Compound	Symmetry	Theory	V/N [Å^3/atom]	expt.
aluminum vanadate (AlVO₄)	P2/c, no. 13	r²SCAN	9.1	-
Ga₂AlP₂As	Cm, no. 8	r²SCAN	21.1	-
Ta₃Al	P4/mmm, no. 123	optB88-vdW	17.6	-
Rh₄Zn₂InGa	P4/mmm, no. 123	r²SCAN	14.1	-
RaPb₂TeSe₂	Cmcm, no. 63	r2SCAN+rVV10	33.6	-
Ba4Mn2O7	Cmce	r2SCAN+U	16.3	-
SmCu₃Al₄O₁₂	Im3̄, no. 204	r2SCAN+U	9.1	-
Bi4Ta6Nb14O13	P4/mmm	r²SCAN	15.1	-
VZrPtS6	P3m1	rVV10	20.2	-
aluminum oxyhydroxide (AlO(OH))	Pca2₁, no. 29	r²SCAN	7.0	AlO(OH) (Pnma): volume = 7.38 Å³/atom (diffraction)
CuMg₂InSe₄	Cm, no. 8	r2SCAN+rVV10	25.1	-
NdAgP₄O₁₂	P2₁/c, no. 14	r²SCAN	13.3	volume = 13.23 Å³/atom (diffraction)